Formula & Symmetry & System & Functional & Remark & Result & experiment \\
\hline
Zr$_{5}$Si$_{2}$Sb & No. 140 & - & r²SCAN & - & energy above hull (E$_{hull}$) 0.0 meV atom⁻¹; cohesive energy 5.94 eV per atom; DOS at E$_{F}$ 0.81 per eV per atom; unrenormalised electronic heat capacity coefficient 15.36 mJ/(mol K²); D$_{calc}$ 6.51 g/cm³; heat of formation with spin-orbit effects included -0.896 eV per atom & - \\
Nb$_{5}$Mo$_{4}$Fe & No. 123 & - & r²SCAN & - & energy above hull (E$_{hull}$) 33 meV atom⁻¹; cohesive energy 6.01 eV per atom; DOS at E$_{F}$ 0.66 per eV per atom; unrenormalised electronic heat capacity coefficient 15.5 mJ/(mol K²); D$_{calc}$ 9.19 g/cm³ & - \\
CaNiGe & No. 129 & - & PBEsol+DMFT & - & coefficient of the T-linear term in the electronic heat capacity 6.297 mJ/(mol K²) & - \\
rocksalt MgO & - & - & LDA & - & isotropically averaged linear thermal expansion coefficient (TEC) at 300 K 9.965 10⁻⁶/K; heat-capacity-weighted average of the mode Grüneisen parameters at 300 K 1.538; Cp (300 K) 37.00 J/(mol K); S_298.15 26.26 J/(mol K) & linear thermal expansion coefficient = 11.2 10⁻⁶/K (powder, 300 K, X-ray diffraction), Grüneisen parameter = 1.5 (rock salt), heat capacity = 37.2 J/(mol K) (periclase, 298 K), standard entropy = 27 J/(mol K) (298.15 K, evaluated compilation) \\
Y$_{3}$Rh$_{2}$Au$_{3}$ & No. 189 & - & PBEsol+DMFT & - & coefficient of the T-linear term in the electronic heat capacity 8.680 mJ/(mol K²) & - \\
ZnInGaS4 & I-4 & - & r²SCAN & - & lattice vibrational entropy at 50 K 24.5 J/(mol K); lattice vibrational entropy at 100 K 70.0 J/(mol K); lattice vibrational entropy at 200 K 150.5 J/(mol K); lattice vibrational entropy at 298 K 210.7 J/(mol K); lattice vibrational entropy at 600 K 325.5 J/(mol K); lattice vibrational entropy at 1000 K 413.0 J/(mol K) & - \\
GeNb$_{2}$O$_{6}$ & No. 9 & - & r²SCAN & - & lattice vibrational entropy at 50 K 9.9 J/(mol K); lattice vibrational entropy at 100 K 40.5 J/(mol K); lattice vibrational entropy at 200 K 113.4 J/(mol K); lattice vibrational entropy at 298 K 175.5 J/(mol K); lattice vibrational entropy at 600 K 310.5 J/(mol K); lattice vibrational entropy at 1000 K 419.4 J/(mol K) & - \\
γ''-FeN & - & - & PBEsol+DMFT & - & coefficient of the T-linear term in the electronic heat capacity 4.736 mJ/(mol K²) & - \\
Ca2Pd3Ag & R-3m & - & r²SCAN & - & energy above hull (E$_{hull}$) 0.0 meV atom⁻¹; cohesive energy 3.84 eV per atom; DOS at E$_{F}$ 0.36 per eV per atom; unrenormalised electronic heat capacity coefficient 5.16 mJ/(mol K²); D$_{calc}$ 7.22 g/cm³ & - \\
NdPtAl$_{3}$ & No. 107 & - & ab initio molecular dynamics (r2SCAN+rVV10, at a learned potential's melting point) & - & AIMD enthalpy change on melting 141.0 kJ/mol; relative volume change upon fusion 4.3 %; AIMD crystal volume at the calculated melting temperature 20.79 A^3/atom; AIMD liquid density at the calculated melting point 6.44 g/cm³; liquid-phase Fermi-level DOS from first-principles molecular dynamics at the computed melting point 0.49 per eV and atom & - \\
La$_{2}$Ir$_{3}$CuGe$_{4}$ & No. 115 & - & r²SCAN & - & energy above hull (E$_{hull}$) 45 meV atom⁻¹; cohesive energy 5.62 eV per atom; DOS at E$_{F}$ 0.51 per eV per atom; unrenormalised electronic heat capacity coefficient 12.0 mJ/(mol K²); D$_{calc}$ 10.7 g/cm³; heat of formation with spin-orbit effects included -0.752 eV per atom & - \\
Ni2In with Pt on 2 of 16 Ni sites & - & - & r²SCAN & - & volume change on formation from the elements -13.75 %; energy of formation ΔE$_{f}$ -0.1024 eV/atom; E$_{hull}$ (compound itself excluded from the hull) 0.1237 eV/atom & - \\
CoNi & No. 12 & (001) face, 3.8 Å thick film & PBEsol+DMFT & - & coefficient of the T-linear term in the electronic heat capacity 94.54 mJ/(mol K²) & - \\
ScIrZn$_{2}$ & No. 139 & - & r²SCAN & - & energy above hull (E$_{hull}$) 74 meV atom⁻¹; cohesive energy 4.12 eV per atom; DOS at E$_{F}$ 0.31 per eV per atom; unrenormalised electronic heat capacity coefficient 2.92 mJ/(mol K²); D$_{calc}$ 10.09 g/cm³; heat of formation with spin-orbit effects included -0.586 eV per atom & - \\
Hf$_{2}$Pd$_{3}$ & No. 63 & - & r²SCAN & - & energy above hull (E$_{hull}$) 0.0 meV atom⁻¹; cohesive energy 5.78 eV per atom; DOS at E$_{F}$ 0.45 per eV per atom; unrenormalised electronic heat capacity coefficient 5.30 mJ/(mol K²); D$_{calc}$ 12.92 g/cm³; heat of formation with spin-orbit effects included -0.776 eV per atom & - \\
Sc$_{9}$Zr$_{4}$Al$_{11}$ & No. 65 & - & r²SCAN & - & energy above hull (E$_{hull}$) 84 meV atom⁻¹; cohesive energy 4.50 eV per atom; DOS at E$_{F}$ 0.58 per eV per atom; unrenormalised electronic heat capacity coefficient 32.9 mJ/(mol K²); D$_{calc}$ 3.74 g/cm³ & - \\
NiMnFeS$_{4}$ & No. 74 & - & r2SCAN, quasi-harmonic to first order, at constant pressure, with the electrons' part, if any & - & C$_{p}$(300 K) from r2SCAN 161.0 J/(mol K) & - \\
orthorhombic OsB$_{2}$ & - & - & r²SCAN & - & lattice vibrational entropy at 50 K 2.7 J/(mol K); lattice vibrational entropy at 100 K 11.1 J/(mol K); lattice vibrational entropy at 200 K 28.5 J/(mol K); lattice vibrational entropy at 298 K 45.0 J/(mol K); lattice vibrational entropy at 600 K 85.8 J/(mol K); lattice vibrational entropy at 1000 K 120.9 J/(mol K) & - \\
a-GeTeSe (atomic ratio Ge:Te:Se = 13:22:65) & - & - & r2SCAN+rVV10 & a learned potential made the glass & vibrational entropy at 300 K 5.34 k_B per atom; zero-point energy 24.1 meV atom⁻¹ & - \\
La2Sc2In2O & I4/mmm & - & r²SCAN & - & energy above hull (E$_{hull}$) 0.0 meV atom⁻¹; cohesive energy 4.73 eV per atom; DOS at E$_{F}$ 0.26 per eV per atom; unrenormalised electronic heat capacity coefficient 4.27 mJ/(mol K²); D$_{calc}$ 5.84 g/cm³ & - \\
Li$_{4}$Y$_{3}$BiSe$_{8}$ & No. 166 & - & r²SCAN & - & lattice vibrational entropy at 50 K 70 J/(mol K); lattice vibrational entropy at 100 K 221 J/(mol K); lattice vibrational entropy at 200 K 451 J/(mol K); lattice vibrational entropy at 298 K 602 J/(mol K); lattice vibrational entropy at 600 K 874 J/(mol K); lattice vibrational entropy at 1000 K 1077 J/(mol K) & - \\
SrNi2Rh & R-3m & - & r²SCAN & - & energy above hull (E$_{hull}$) 48 meV atom⁻¹; cohesive energy 4.22 eV per atom; DOS at E$_{F}$ 1.57 per eV per atom; unrenormalised electronic heat capacity coefficient 14.84 mJ/(mol K²); D$_{calc}$ 6.63 g/cm³ & - \\
CaCu5-type YCu$_{5}$ & - & - & r²SCAN & - & energy above hull (E$_{hull}$) 0.0 meV atom⁻¹; cohesive energy 4.13 eV per atom; DOS at E$_{F}$ 0.47 per eV per atom; unrenormalised electronic heat capacity coefficient 6.60 mJ/(mol K²); D$_{calc}$ 7.74 g/cm³ & - \\
La2Rh2Ga & Immm & - & r²SCAN & - & energy above hull (E$_{hull}$) 29 meV atom⁻¹; cohesive energy 5.14 eV per atom; DOS at E$_{F}$ 0.68 per eV per atom; unrenormalised electronic heat capacity coefficient 8.00 mJ/(mol K²); D$_{calc}$ 8.33 g/cm³ & - \\
Nb2RhAu & P4/mmm & - & r²SCAN & - & energy above hull (E$_{hull}$) 1 meV atom⁻¹; cohesive energy 5.75 eV per atom; DOS at E$_{F}$ 0.63 per eV per atom; unrenormalised electronic heat capacity coefficient 5.92 mJ/(mol K²); D$_{calc}$ 12.36 g/cm³; heat of formation with spin-orbit effects included -0.348 eV per atom & - \\
Cs2HgSnTe4 & I-42m & - & PET-OMAD-S (machine-learned potential) & - & S_298.15 421.60 J/(mol K) & - \\
AuSiF6 & P-1 & - & r2SCAN+rVV10 & - & isochoric molar heat capacity at 50 K 34.4 J/(mol K); isochoric molar heat capacity at 100 K 69.6 J/(mol K); isochoric molar heat capacity at 200 K 122.4 J/(mol K); isochoric molar heat capacity at 298 K 152.0 J/(mol K); isochoric molar heat capacity at 600 K 184.8 J/(mol K); isochoric molar heat capacity at 1000 K 193.6 J/(mol K) & - \\
Ni$_{5}$Al$_{3}$ & No. 65 & - & PBEsol+DMFT & - & coefficient of the T-linear term in the electronic heat capacity 11.552 mJ/(mol K²) & - \\
amorphous Ti$_{3}$Ca$_{2}$ alloy & - & - & r²SCAN & a learned potential made the glass; the alloy has partly unmixed & electronic density of states at the Fermi energy 1.2 per eV per atom; bare linear-in-T coefficient of the electronic specific heat 3.4 ×10⁻⁴ k_B/K per atom & - \\
Sc$_{8}$Mg & No. 69 & - & r²SCAN & - & energy above hull (E$_{hull}$) 63 meV atom⁻¹; cohesive energy 3.72 eV per atom; DOS at E$_{F}$ 0.75 per eV per atom; unrenormalised electronic heat capacity coefficient 15.93 mJ/(mol K²); D$_{calc}$ 2.85 g/cm³ & - \\
Ti5Mn4Fe & P4/mmm & - & r²SCAN & - & energy above hull (E$_{hull}$) 4 meV atom⁻¹; cohesive energy 4.24 eV per atom; DOS at E$_{F}$ 0.80 per eV per atom; unrenormalised electronic heat capacity coefficient 18.7 mJ/(mol K²); D$_{calc}$ 6.24 g/cm³ & - \\
YHfSn & No. 129 & - & r²SCAN & - & energy above hull (E$_{hull}$) 17 meV atom⁻¹; cohesive energy 5.21 eV per atom; DOS at E$_{F}$ 0.57 per eV per atom; unrenormalised electronic heat capacity coefficient 4.05 mJ/(mol K²); D$_{calc}$ 8.28 g/cm³; heat of formation with spin-orbit effects included -0.629 eV per atom & - \\